DFT results

Crystal & Symmetry & Case & observed & Theory & Remark & Result \\
\hline
orthorhombic SrPtSn$_4$ & Cmcm & - & - & r2SCAN meta-GGA & - & NN Pt–Sn separation 2.69 Å; shortest Sn–Sn distance 3.16 Å; NN Sr–Sn separation 3.35 Å \\
monoclinic Ba$_3$B$_6$O$_{11}$(OH)$_2$ & Pc & - & volume = 11.55 Å³/atom (298 K, diffraction) & r2SCAN meta-GGA & - & cell volume per atom 11.6 Å³/atom \\
LiSbS2 & Pnma & - & - & r2SCAN+D4 & - & formation enthalpy -0.79 eV atom⁻¹ \\
(102) tetragonal ZnBe$_3$Te$_4$ surface & I$\bar{4}$2m & - & - & r2SCAN meta-GGA & - & VBM depth below vacuum 5.52 eV \\
TiTaSe4 & P2/m & - & - & r2SCAN+rVV10 & - & interband contribution to ε$_2$ at 3 eV 4.0; interband contribution to ε$_2$ at 5 eV 8.7 \\
Sc4Ag2MgAl & R-3m & - & - & PET-OMat-S (machine-learned potential) & - & single-crystal elastic constant C44 20.19 GPa; ν$_{VRH}$ 0.333; polycrystalline longitudinal elastic wave velocity v$_l$ 4.802 km s⁻¹; transverse sound velocity v$_t$ of the polycrystalline aggregate 2.403 km s⁻¹; θ$_D$ from the mean sound velocity 291.4 K \\
Ag2AsOF5 & Imm2 & - & - & r2SCAN meta-GGA & - & largest purely electronic Pockels coefficient r$_{el}$ 1.34 pm/V \\
orthorhombic YNi$_2$In$_5$ & Immm & - & - & r2SCAN meta-GGA & - & average net Bader charge per Y atom 1.69 e; average net Bader charge per Ni atom -0.75 e; average net Bader charge per In atom -0.04 e \\
tetragonal Ta$_4$VGe$_3$ & I4/mcm & - & - & r2SCAN meta-GGA & - & mean atoms-in-molecules (AIM) basin volume for Ta 15.6 Å3; mean atoms-in-molecules (AIM) basin volume for V 11.3 Å3; mean atoms-in-molecules (AIM) basin volume for Ge 17.7 Å3 \\
CrRuAl3 & P4mm & - & - & r2SCAN meta-GGA & - & net spin moment 0.20 Bohr magnetons per atom \\
a-Ge$_{0.05}$Se$_{0.95}$ & - & - & - & r2SCAN+rVV10 & a learned potential made the glass & optical dielectric constant 7.17; static dielectric constant κ 8.76 \\
triclinic C$_{14}$H$_{18}$N$_4$Se$_2$ & P$\bar{1}$ & - & - & r2SCAN+rVV10 & - & splitting of the top two valence bands 0.00 eV \\
witherite (BaCO3) & Pnma & Cl on O's site, site 4c at 0.09 0.25 0.6 & - & r2SCAN with HSE06 band edges & - & zero-phonon line (ZPL) for electron capture at q = +1 3.34 eV; classical barrier for nonradiative electron capture in the +1 charge state 0.04 eV \\
TiN & P63/mmc & - & TiN (rock-salt (B1), Fm-3m): band gap = 0 eV (a metal, no gap) & HSE06 hybrid DFT & - & calculated E$_g$ 0.00 eV \\
orthorhombic Mg$_2$GaAlO$_5$ & Ima2 & - & - & r2SCAN meta-GGA & - & calculated E$_g$ 3.25 eV \\
BaAgN2 & P4/mmm & - & - & DFT (PBEsol) & - & lowest optical-branch frequency at the BZ center (negative for an imaginary mode) -187.6 cm-1 \\
CaZnAs & C2/m & holes & - & r2SCAN with spin–orbit coupling & The undoped crystal's own electrons and holes change the coefficient by 10 μV/K or more up to 10¹⁸ per cm³ at 600 K and up to 10¹⁹ at 900 K, and the second set's often at heavier doping and lower temperature too. Those values hang on the gap, and on giving electrons and holes the same relaxation time. r2SCAN usually makes a gap too narrow. HSE06 gives these bands a gap of 0.77 eV & largest ratio of power factor to scattering time at 300 K with a thermopower of at least 100 μV/K in magnitude 5.9 ×10¹⁰ W/(m K² s) \\
FePt (101)/rhombohedral MoS$_2$ (0001) & - & - & - & r2SCAN+rVV10 with HSE06 band edges & this method failed a lab check: a barrier's change between two metals on one substrate & electron barrier height 0.51 eV; hole barrier height 0.90 eV \\
KInAs2O7 & P-1 & - & - & r2SCAN meta-GGA & - & calculated minimum direct energy gap 3.62 eV \\
monoclinic Cs$_8$O$_3$Br$_2$ & C2/m & - & - & HSE06 hybrid DFT & - & calculated minimum direct energy gap 2.21 eV; calculated band gap with SOC 2.16 eV \\
monoclinic LaBi$_3$S$_6$ & P2$_1$/m & - & - & r2SCAN+rVV10 & - & compression modulus 47 GPa \\
(100) monoclinic NaAgAu$_2$Ti$_2$O$_6$ surface & C2/m & against: water & - & HSE06, as a correction to r2SCAN & - & surface HSE06-calculated ionization energy (IE) 5.47 eV; surface electron affinity (EA) from the HSE06 hybrid functional 3.48 eV \\
(10$\bar{1}$) monoclinic Y$_2$CoMnO$_6$ surface & P2$_1$/c & outermost layer O, subsurface O and O, from the bulk band edges & - & HSE06 hybrid DFT & - & surface electron affinity 3.46 eV \\
rhombohedral Sr$_2$AgO$_2$Cl & R$\bar{3}$m & - & - & r2SCAN meta-GGA & - & formation enthalpy -2.29 eV atom⁻¹ \\
Cr(110) on Ta-ended TaN(10−11) (tungsten carbide structure) & - & - & - & r2SCAN+rVV10 & - & work of separation 4.41 J/m2; interfacial work of adhesion (bounded above by 2γ of the metal) 4.41 J/m2; wetting angle 66.1 °; equilibrium interfacial distance d$_0$ 2.38 Å \\
Ag2HgGeSeS3 & Cm & - & - & r2SCAN with spin–orbit coupling & The undoped crystal's own electrons and holes change the coefficient by 10 μV/K or more up to 10¹⁹ per cm³ at 600 K and up to 10²⁰ at 900 K, and the second set's often at heavier doping and lower temperature too. Those values, of which some even have their sign reversed, hang on the gap, and on giving electrons and holes the same relaxation time. r2SCAN usually makes a gap too narrow. HSE06 gives these bands a gap of 1.04 eV & undoped Seebeck coefficient along the third-best conducting direction at 300 K -578 μV K⁻¹; undoped Seebeck coefficient along the third-best conducting direction at 600 K -280 μV K⁻¹; undoped Seebeck coefficient along the third-best conducting direction at 900 K -189 μV K⁻¹ \\
tetragonal IrTaO$_4$ & I4$_1$md & - & - & r2SCAN meta-GGA & - & hull distance 95 meV per atom; cohesive energy 6.47 eV atom⁻¹; density 10.66 g/cm^3; ΔH$_f$ (incl. SOC) -2.071 eV atom⁻¹ \\
monoclinic Re$_3$HS$_4$ & C2/m & - & - & HSE06 hybrid DFT & - & calculated E$_g$ 1.96 eV \\
tetragonal La$_2$PtCu$_4$Ga$_3$ & P$\bar{4}$m2 & - & - & r2SCAN meta-GGA & - & real part of the dielectric function at 633 nm -8.0; imaginary part of the relative permittivity at 633 nm 15 \\
monoclinic SrTiSiO$_5$ & C2/c & self-trapped electron & - & r2SCAN meta-GGA & - & E$_{trap}$ 0.64 eV; E$_c$ − E$_t$ 1.60 eV; strain energy of the distorted lattice 0.96 eV; hopping energy barrier E$_{hop}$ 0.17 eV \\
orthorhombic Ca$_5$Sn$_2$P$_6$ & Pbam & at 300 K & - & r2SCAN meta-GGA & - & phonon thermal conductivity in the a direction inside one 100 nm grain 1.4 W/m-K; intragranular κ$_{lat}$ along the b axis (grain size 100 nm) 1.1 W/m-K; intragrain lattice thermal conductivity along c for a grain size of 100 nm 2.6 W/m-K \\
triclinic Zr$_3$CuAu$_2$Ga$_3$Sn$_3$ & P$\bar{1}$ & -2% biaxial strain in the (010) plane & - & r2SCAN+SOC & - & density of states N(E) averaged over approximately E$_F$ ± 0.4 eV 0.386 states/eV per atom \\